Computed values

Within linear response in PBEsol, Li₂PdP in F-43m is found to have a λ_ep of 0.76.
Within linear response in PBEsol, LaMg₂Al in F-43m is found to have a λ_ep of 0.22.
Within linear response in PBEsol, NiAs-type PtSb in P63/mmc is found to have a λ_ep of 0.59.
In the lab, LaO (Fm-3m) shows an electron–phonon coupling constant of 0.68 (polycrystal, by McMillan's formula, McMillan equation). Within linear response in PBEsol, rock-salt lanthanum monoxide in Fm-3m is found to have a λ_ep of 0.57.
Within linear response in PBEsol, La2Cu in Pnma is found to have a λ_ep of 0.95.
BaAuGe in P-6m2 was studied in linear response in PBEsol, where its λ_ep equals 1.12.
Measurements on La2Ni2In (P4/mbm) find an electron–phonon coupling constant of 0.46 (single crystal, by McMillan's formula, McMillan equation). Within linear response in PBEsol, La2Ni2In in Cmmm is found to have a λ_ep of 0.56.
Within linear response in PBEsol, BaPdPtIn₂ in I4mm is found to have a λ_ep of 0.42.